Calculated properties

Sr2FeNbO6 in P4/mmm
functional: r2SCAN+U
electron mass (in the ab plane): 1.1 m_e
electron mass (along c): 14 m_e

NaLiSrBr4 in Cm
functional: HSE06+BSE
binding energy of the lowest direct exciton: 0.645 eV
energy of the lowest bright exciton: 4.819 eV
refractive index at 589 nm with excitons: 1.866

In4(P2S6)3 in P2_1/c
functional: rVV10
lattice constant a: 6.852 Å
lattice constant b: 10.675 Å
lattice constant c: 18.485 Å
cell angle β: 107.73 degrees

FeGaCl5 in C2/c
functional: r2SCAN+U+rVV10
largest spin moment within a sphere: 3.57 μB
mean spin splitting in the top 1 eV of filled states: 0.058 eV
mean spin splitting in the bottom 1 eV of empty states: 0.022 eV
best other order less best altermagnet: 0.1 meV per magnetic atom

Sr2ScNpO6 in P2_1/c
functional: r2SCAN+U
quadrupole coupling size (Sc): 2.81 MHz
highest NQR line (Sc): 0.600 MHz

CrB3 in R-3m
functional: r2SCAN meta-GGA
lowest optical phonon at the zone centre (negative if imaginary): 292.4 cm⁻¹

LuScSe4 in P4mm, superlattice, 1/1 stacking
functional: MS0
density of states within about 0.4 eV of the Fermi level: 0.149 states/eV per atom

Ag2Ta2Se5S in Cm
functional: r2SCAN meta-GGA
shortest distance from S to its first shell of neighbours: 2.542 Å
longest distance from S to its first shell of neighbours: 2.695 Å

YTi2N3 in I4/mmm, in the unit cell of YZr2N3
functional: HSE06 hybrid DFT
lowest optical phonon at the zone centre (negative if imaginary): -76.09 cm⁻¹

Rb2HgGeSe4 in I-42m
functional: DFT-LDA
remark: doubtful
hole mass (harmonic mean over directions): 0.619 m_e

MnGa2F6 in C2/c
functional: r2SCAN+U
electrons per atom (filled shells, F 2p): 5.6
band centre from the valence band top (filled shells, F 2p): -4.14 eV

LaV2O6 in C2/m, -1.5% biaxial strain in the (010) plane
functional: HSE06 hybrid DFT
calculated band gap: 0.0 eV

C4H12CaO10 in P-1, chlorine on the oxygen site, 2i site at (0.3, 0.14, 0.4), in equilibrium with the host's decomposition products
functional: r2SCAN+rVV10 with HSE06 band edges
formation energy with Fermi level in mid gap: 1.67 eV

MoN2 in P63/mmc, at 10 GPa
functional: PET-OMat-S+D3(BJ) (machine-learned potential)
volume: 9 Å³ per atom

Sr2LaSe3 in C2/m
functional: HSE06 hybrid DFT
calculated band gap: 0.0 eV

Y2Sc2AlN5 in R3m, uniaxial strain ε = +1% along [1-100]
functional: PET-OMAD-S+D3(BJ) (machine-learned potential)
remark: without LO-TO splitting
top optical phonon: 660 cm⁻¹

Mg2Pd2Sn in Immm, 119Sn Mössbauer resonance
functional: r2SCAN meta-GGA
isomer shift against CaSnO3 or SnO2 (Sn): 1.84 mm/s
quadrupole splitting (Sn): -2.04 mm/s
field gradient Vzz (Sn): 22.6 ×10²¹ V/m²
field gradient's asymmetry (Sn): 0.75

ZnAlSbS in R3m
functional: TASK
mean electron mass: 0.23 electron masses

Fe3InSn5 in P6/mmm
functional: r2SCAN meta-GGA
resistivity times mean free path along worst axis: 25.4 ×10⁻¹⁶ Ω m²
spin polarisation of current: 75 %

TcBr4 in Pbca
functional: r2SCAN+rVV10
Curie Weiss temperature: -52 K

La2ScSnO in P4/mmm
functional: r2SCAN meta-GGA
resistivity times mean free path along worst axis: 41.3 ×10⁻¹⁶ Ω m²

CaCu2GeS4 in I-42m
functional: r2SCAN meta-GGA
static permittivity: 10

Mg5Rh6Cu in C2/m, gold on the rhodium site (next to 2 Cu, 6 Mg and 6 Rh), 1/12 substitution
functional: r2SCAN meta-GGA
substitution energy: -0.7 eV

In2AlAs2Sb in Cm
functional: TPSS
remark: doubtful: it includes the strain energy of another functional's geometry
energy of formation: -0.2 eV per atom

HfNbAg in P4/nmm
functional: r2SCAN meta-GGA
elastic constant (C11): 201 GPa
elastic constant (C12): 103 GPa
elastic constant (C13): 110 GPa
elastic constant (C33): 193 GPa
elastic constant (C44): 57.2 GPa
elastic constant (C66): 67.5 GPa

ZnCoFe4O8 in F-43m
functional: r2SCAN+U
largest atomic moment: 4.01 μB
magnetisation: 1.31 T
lead of parallel spins over the best other order: -57 meV per magnetic atom
measured: Co0.5Zn0.5Fe2O4 (alloy, Fd-3m): saturation moment per atom = 0.8286 μB (nanostructure, 4 K, VSM to 10 T)

Ba3MgSi2O8 in P-3, holes
functional: HSE06+SOC
remark: The holes are so heavy that they may hop rather than move in bands, which the calculation assumes
Seebeck coefficient at 300 K (doping 1e+18 per cm³): 717 μV/K
Seebeck coefficient at 300 K (doping 1e+19 per cm³): 519 μV/K
Seebeck coefficient at 300 K (doping 1e+20 per cm³): 321 μV/K
Seebeck coefficient at 300 K (doping 1e+21 per cm³): 132 μV/K

Ca2VWO6 in C2/m
functional: r2SCAN+U
volume: 12 Å³ per atom

4H-Ge, uniaxial strain ε = -0.8% along [11-20]
functional: DFT-LDA
volume: 23 Å³ per atom
measured: unstrained Ge (Fd-3m): volume = 22.64 Å³/atom (298 K, diffraction)

Li2BeTc4N8 in R-3m
functional: r2SCANh
net moment: 0.0 μB per atom

CaH2P2O7 in C2/c, Na on Ca's site
functional: r2SCAN with HSE06 band edges
remark: further charges may be stable
transition level above valence band (0/-1): 2.45 eV
transition level below conduction band (0/-1): 5.25 eV

SrBi2HfO6 in R3
functional: r2SCAN meta-GGA
remark: without LO-TO splitting
top optical phonon: 631 cm⁻¹